In0.6875Al0.3125As0.125Sb0.875–InxAl1−xSb (x = 0.25) heterointerface on a (001) In0.5Al0.5Sb substrate; HSE06 with spin–orbit coupling; CBO (In0.25Al0.75Sb − In0.6875Al0.3125As0.125Sb0.875): 0.611 eV; VBO (In0.6875Al0.3125As0.125Sb0.875 − In0.25Al0.75Sb): 0.107 eV; theoretical energy gap of In0.6875Al0.3125As0.125Sb0.875: 0.569 eV; theoretical energy gap of In0.25Al0.75Sb: 1.287 eV
alpha-LiAlO2; r²SCANh; ion-clamped dielectric constant: 2.86; minimum optical phonon frequency at q = 0: 261 1/cm; highest Γ-point phonon frequency including LO–TO splitting: 868 1/cm
C6H5ClIN in P212121; r²SCAN+rVV10; carbon 2p occupation number per atom: 2.7; DOS-weighted average of E − E_VBM over occupied C 2p states: -5.28 eV; hydrogen 1s occupation number per atom: 0.6; DOS-weighted average of E − E_VBM over occupied H 1s states: -6.79 eV; nitrogen 2p occupation number per atom: 4.1; DOS-weighted average of E − E_VBM over occupied N 2p states: -5.77 eV
B2 Ca2 O7 Si1 in P-421m, native oxygen interstitial; HSE; (−/2−) double acceptor level above the valence band: 3.01 eV; (−/2−) double acceptor level below the conduction band: 4.71 eV
B6 P1 in Cmcm; r²SCAN; bulk modulus B: 207 GPa [observed: B6 P1 (rhombohedral, alpha-boron related, R-3m): bulk modulus 192 GPa (powder, 300 K, synchrotron X-ray diffraction in diamond anvil cell)]
NaPaSe2S in Cmcm; r²SCAN+rVV10 shifted to the HSE06 gap; refractive index extrapolated to infinite wavelength: 2.66; ion-clamped dielectric constant: 7.07; real part of the complex refractive index at 589 nm: 3.09; long-wavelength Δn: 0.342; birefringence at a wavelength of 589 nm: 0.533; optical absorption edge at 1 μm⁻¹ (direct transitions only): 2.37 eV
Br3 I1 Np1 in Pmma; r²SCAN+rVV10; energy above the ground-state hull: 100 meV/atom; cohesive energy: 3.62 eV atom⁻¹; volumetric mass density: 5.44 g/cm³
H8 Hf3 Zr1 in I4/mmm; LDA; volume: 8 Å^3/atom
Cs2 K2 P2 Zn1 in R-3m, (11-20) in-plane biaxial strain of +0.75%; WC; volume: 38 Å^3/atom
Al1 Cl7 Se1 in P1; r²SCAN with spin–orbit coupling; spin splitting ΔE_VB: 29 meV; conduction-band spin splitting Δ_c: 52 meV
C8H6Cl2O2 in P-1; r²SCAN+rVV10; ⟨q_Bader⟩(C): 0.29 e; ⟨q_Bader⟩(H): 0.09 e; ⟨q_Bader⟩(O): -1.19 e; ⟨q_Bader⟩(Cl): -0.23 e
C4 N5 Rb1 in P21/c, p-type carriers; r²SCAN with spin–orbit coupling (remark: The holes are so heavy that they may hop rather than move in bands, which the calculation assumes); (S²σ/τ)_max at T = 300 K: 1.9 ×10¹⁰ W/(m K² s); (S²σ/τ)_max at T = 600 K: 1.6 ×10¹⁰ W/(m K² s)
rock-salt PbSe in Fm-3m, interstitial Ni; r²SCAN+rVV10, against HSE06's band edges; E_C − E_D: 0.33 eV; deepest defect energy level (above the VBM or below the CBM, whichever is closer): 0.33 eV
Sr8Mn2FeN8 in C2/m, (010) surface, ending in Sr8Mn2FeN8 over Sr8Mn2FeN8; r²SCAN; μ_loc (topmost Mn atoms): 0.41 Bohr magnetons; μ_loc (topmost Fe atoms): 2.55 Bohr magnetons
cubic GaAs(111)B/trigonal Pr2O3(0001) stack; r²SCAN+rVV10 with HSE06 band edges (remark: 4f levels left out); VBO (GaAs − Pr2O3): 2.77 eV; CBO (GaAs − Pr2O3): -1.12 eV
Ni2AuIn in P4/mmm; r²SCAN (remark: without LO-TO splitting); top zone-centre optical mode: 222 1/cm
Ga4 Se3 Te1 in P63mc; HSE; theoretical band-gap energy: 1.4 eV
P1 Se2 Zr2 in R-3m; r²SCAN+rVV10; imaginary part of the interband dielectric function at 3 eV: 10; imaginary part of the interband dielectric function at 5 eV: 9.6
Ca2 Cl8 Mn1 Sr1 in P2/m; r²SCAN with spin–orbit coupling; magnetocrystalline anisotropy constant: 0.0034 MJ/m³; MAE: 0.0068 meV per magnetic atom; spin-only saturation magnetization μ₀M_s: 0.18 T
Au2 Sn1 Te1 in P21/m; r²SCAN+rVV10; reflectance at a wavelength of 450 nm: 57 %; reflectance at a wavelength of 550 nm: 61 %; reflectance at a wavelength of 633 nm: 63 %; reflectance at a wavelength of 650 nm: 63 %
As5 Ga3 Sb2 in Imm2; PET-OMat-S+D3(BJ) (machine-learned potential); volume: 26 Å^3/atom
Ge3 La2 Pd4 Y1 in P-4m2; r²SCAN; EFG V_zz (La): 5.79 ×10²¹ V/m²; lanthanum electric field gradient (EFG) asymmetry parameter: 0.01; size of the La NMR quadrupolar coupling C_Q: 28.8 MHz; max. NQR freq. (La): 6.18 MHz; EFG V_zz (Y): 10.4 ×10²¹ V/m²; yttrium electric field gradient (EFG) asymmetry parameter: 0.00
Al1 Ga5 In1 P7 in R3m; GGA-PBEsol; polycrystalline shear modulus in the Voigt-Reuss-Hill approximation: 47.37 GPa; isotropic Young's modulus in the Voigt–Reuss–Hill (VRH) scheme: 119.1 GPa; c11: 152.6 GPa; c12: 49.51 GPa; c13: 41.04 GPa
F6 Gd1 Na1 Rb2 in Fm-3m; r²SCAN; magnetization M: 0.7 μB per atom
FrB3H8 in Cmcm; r²SCAN+rVV10 shifted to the HSE06 gap; refractive index at 589 nm for light polarized along a: 1.63; b-axis refractive index at 589 nm: 1.67; refractive index along the c axis at 589 nm: 1.70
ThCr2Si2-type BaPd2As2 in I4/mmm; r²SCAN; light transmittance τ_v of a 10 nm layer: 42 %; hyperbolic window width: 0.00 eV; mean interband ε″ (800–2500 nm): 13
Al4 In3 Sr11 in Fm-3m; r²SCAN; d ln μ/d ln V of the magnetic moment μ: 1.63; modulus of hydrostatic compression: 26.0 GPa
orthorhombic perovskite NaMgF3(001)/orthorhombic Si2N2O(110); r²SCAN+rVV10; interfacial work of separation: 1.06 J m-2; shortest nearest-neighbour distance across the interface: 1.66 Å; interfacial dipole: -0.99 eV
Ag1 Hf2 in I4/mmm, dilute limit of In doping; r²SCAN (remark: it replaces Ag); ΔH_sol at saturation: 0.05 eV; solute misfit volume: 5.7 Å³ per solute atom
C14H28Li4O20 in P-1; HSE; theoretical minimum vertical gap between the valence and conduction bands: 3.75 eV; theoretical band gap with SOC: 3.74 eV
C1 Ca1 La2 in P-3m1; r²SCAN; mean atoms-in-molecules (AIM) basin volume for Ca: 39.9 Å^3; mean atoms-in-molecules (AIM) basin volume for La: 30.8 Å^3; mean atoms-in-molecules (AIM) basin volume for C: 19.6 Å^3
Ag2 Fe5 Na1 S9 in P21; r²SCAN; largest atom-resolved magnetic moment: 3.40 Bohr magnetons; saturation magnetic polarisation J_s: 0.00 T